Task: estimate the DFT (LDA) result for ordered Zn0.5Cd0.5S (space group P-4m2, No. 115).
Answer: compression modulus 76 GPa

Q: What does DFT-PBEsol give for MoP (space group P-6m2, No. 187) (pressurized to 2 GPa)?
A: The compression modulus is 247 GPa.
In experiments on MoP (WC-type hexagonal, P-6m2), the bulk modulus is 213 GPa (powder, 300 K, high-pressure synchrotron XRD).

Q: What does r2SCAN+rVV10 give for CsCl-type RbI?
A: The compression modulus is 16 GPa.
Experimentally, it has a bulk modulus of 10.1 GPa (CsCl structure, high-pressure phase, equation-of-state fit extrapolated to zero pressure, high-pressure X-ray diffraction).

Q: What does PET-OMat-S (machine-learned potential) give for RuIrCuPt (space group P4mm, No. 99)?
A: The compression modulus is 232 GPa.

Q: What does r2SCAN+rVV10 give for Ba2Pb (space group Fm-3m, No. 225)?
A: The compression modulus is 20 GPa.

Q: What does DFT-PBEsol give for zincblende AlAs?
A: The compression modulus is 72 GPa.
As measured, AlAs (F-43m) has a bulk modulus of 77 GPa (zincblende).

Q: What does DFT-r2SCAN give for Li2ThN2 (space group P-3m1, No. 164)?
A: The compression modulus is 120 GPa.

Task: estimate the DFT (LDA) result for BaSr2Al3Si3H3 (space group R3, No. 146).
Answer: compression modulus 58 GPa

Q: What does DFT-PBE give for Cd5ZnS5Se (space group P3m1)?
A: The compression modulus is 53 GPa.

Task: estimate the PET-OMAD-S (machine-learned potential) result for Al2BP3 (space group P3m1, No. 156).
Answer: compression modulus 97 GPa

Q: What does DFT-r2SCAN give for LiNb3O2N2 (space group P63/mmc, No. 194)?
A: The compression modulus is 224 GPa.

Q: What does DFT-r2SCAN give for MgV2O6 (space group C2)?
A: The compression modulus is 8 GPa.